Computed values

| formula | symmetry | case | lab value | method | volume [Å³/atom] |
|---|---|---|---|---|---|
| KTl₂Bi | Fm-3m | - | - | DFT-r2SCAN | 33.1 |
| hexagonal close-packed Y | - | - | volume 33.01 Å³/atom (diffraction) | DFT-PBE | 32.8 |
| NaCa₄(BO₃)₃ | Ama2 | - | volume 11.50 Å³/atom (295 K, diffraction) | DFT-r2SCAN | 11.4 |
| Sr₂Sb₂O₂S₃ | P-1 | - | - | DFT-r2SCAN | 22.6 |
| NaMgBi | P4/nmm | - | - | HSEsol | 28.3 |
| Bi₂PbTiO₆ | Pmm2 | - | - | DFT-PBEsol | 16.8 |
| cubic double perovskite Sr₂CrWO₆ | - | - | - | DFT-r2SCAN | 12.0 |
| Ag | - | - | volume 16.87 Å³/atom (diffraction) | DFT-r2SCAN | 17.3 |
| CsCl-type CsBr | Pm-3m | - | - | DFT (LDA) | 35.3 |
| ordered TlGa₀.₅Al₀.₅O₂ | R3 | - | - | DFT-HSE06 | 15.4 |
| GaN | - | under an applied pressure of 4 GPa | GaN (P63mc) at ambient pressure: volume 11.52 Å³/atom (diffraction) | PBEsol+D3(BJ) | 11.4 |
| SrCuP | P6₃/mmc | - | - | DFT (LDA) | 19.5 |